Computed values

tetragonal RbKCdCl4 [I4mm] was studied in r²SCAN+rVV10, where its energy above hull (E_hull) equals 37 meV atom⁻¹, its E_coh per atom equals 3.12 eV per atom and its volumetric mass density equals 2.99 g cm⁻³. zinc-blende aluminum nitride (at 6 GPa) was studied in r2SCAN, where its volume equals 10.1 Å³/atom. Measurements on AlN (P63mc) at ambient pressure find a volume of 10.43 Å³/atom (diffraction). the (100) monoclinic Mg7Zn2Al2 surface [C2/m] (10.6 Å film) was studied in HSE06, where its calculated E_g equals 0.00 eV. Within r²SCAN + spin-orbit coupling, electron carriers in chalcopyrite silver gallium selenide is found to have a thermopower S with 1e+18 carriers/cm³ at 900 K of -354 μV/K, a thermopower S with 1e+19 carriers/cm³ at 900 K of -178 μV/K and a thermopower S with 1e+20 carriers/cm³ at 900 K of -64 μV/K. Within vdW-DF-cx, tetragonal Ta2Pt2In [I4/mmm] is found to have a density of electronic states g(E) within roughly 0.2 eV on either side of the Fermi level of 0.436 states/eV per atom. Within DD-RSH-CAM, interstitial H (H_i) in monoclinic barium orthogermanate [P2_1/c] is found to have an ε(+1/-1) − E_v of 5.47 eV and an E_c − ε(+1/-1) of 2.09 eV. Within PBEsol, hexagonal LaCuGe [P-6m2] (+1.5% biaxial strain in the (0001) plane, other dimensions held) (remark: without LO-TO splitting) is found to have a highest phonon wavenumber at q = 0 (without LO–TO splitting) of 205 cm⁻¹. monoclinic CaPd2Sn2 [C2/m] was studied in r2SCAN, where its volume equals 22.9 Å³/atom. Within HSE06 + spin-orbit coupling, electron carriers in orthorhombic Sr2Bi3 [Pnna] is found to have a (S²σ/τ)_max at T = 300 K of 0.54 ×10¹⁰ W/(m K² s), a (S²σ/τ)_max at T = 600 K of 1.6 ×10¹⁰ W/(m K² s) and a (S²σ/τ)_max at T = 900 K of 2.7 ×10¹⁰ W/(m K² s). monoclinic Sc2CrMoN4 [C2] was studied in r2SCAN, where its volumetric mass density equals 5.87 g cm⁻³, its energy relative to the most stable decomposition products equals 56 meV atom⁻¹ and its E_coh per atom equals 5.94 eV per atom. Rb2AcNpTe4 [P2/m] was studied in r²SCAN+rVV10, where its hole effective mass at 3° from [101] equals 1.3 m_0, its b-axis hole mass m_h,b equals 1.5 m_0 and its hole effective mass along [10−1] equals 20 m_0. HgCdZnF6 [P-31c] was studied in HSE06, where its calculated minimum direct band gap equals 4.06 eV, its calculated E_g (with SOC) equals 3.90 eV and its calculated E_g^dir (with SOC) equals 3.90 eV. CuNbO3 [R-3] was studied in r²SCAN shifted to the HSE06 gap, where its refractive index extrapolated to infinite wavelength equals 2.74, its ion-clamped dielectric constant equals 7.49, its refractive index n (λ = 589 nm) equals 3.25, its optical birefringence (λ → ∞) equals 0.227, its birefringence value (Δn) at λ = 589 nm equals 0.281 and its photon energy at which the direct absorption coefficient reaches 1 μm⁻¹ equals 2.41 eV. Within r²SCAN+rVV10, monoclinic RbThSe2F [P2_1/m] is found to have a K/G of 2.31, a P-wave velocity V_P of 2.78 km s⁻¹, a S-wave velocity V_S of 1.45 km s⁻¹, an average elastic wave velocity v_m of 1.63 km s⁻¹, a Debye temperature of 155 K and an amorphous limit of the lattice thermal conductivity of 0.32 W/(m·K). monoclinic Tl(NH3)2Cl [C2/c] was studied in r²SCAN+rVV10, where its volume equals 12.3 Å³/atom. Within r²SCAN+rVV10, trigonal LiInNpCl6 [P-31c] is found to have a magnetic moment per atom of 0.33 Bohr magnetons per atom.